formula & space group & system & functional & result & lab value \\
\hline
LaCoAl5 & P4/mmm & at 4.5 GPa & PBEsol & density of states within about 0.2 eV of the Fermi level 0.267 states/eV per atom & - \\
rock-salt KI & - & - & r2SCAN0 & energy of formation -1.77 eV/atom & formation enthalpy = -327.9 kJ/mol, or -1.699 eV/atom (compiled standard enthalpy) \\
ZrPdAl & Pnma & - & r2SCAN & field gradient Vzz (Zr) -3.05 ×10²¹ V/m²; field gradient's asymmetry (Zr) 0.04; quadrupole coupling size (Zr) 13.0 MHz; highest NQR line (Zr) 3.89 MHz; field gradient Vzz (Pd) -5.42 ×10²¹ V/m²; field gradient's asymmetry (Pd) 0.09 & - \\
Sr2Ga3Si2 & C2/m & - & r2SCAN & volume 23.4 Å³/atom & - \\
WFe2Ni & P4/mmm & ε_biax = +0.8% in the (001) plane & PBEsol & computed band gap 0.00 eV & - \\
MgScZr2O5N & P1 & - & r2SCAN & density 4.77 g/cm³; cohesive energy 6.80 eV/atom & - \\
Zr3CoAl3Ge2 & P-62m & - & r2SCAN+SOC & orbital moments (spins along c, Co) 0.039 μB; orbital moments (spins along a, Co) 0.050 μB & - \\
BaCaV2O7 & Pnma & - & r2SCAN & mean electron mass 4.70 m_e & - \\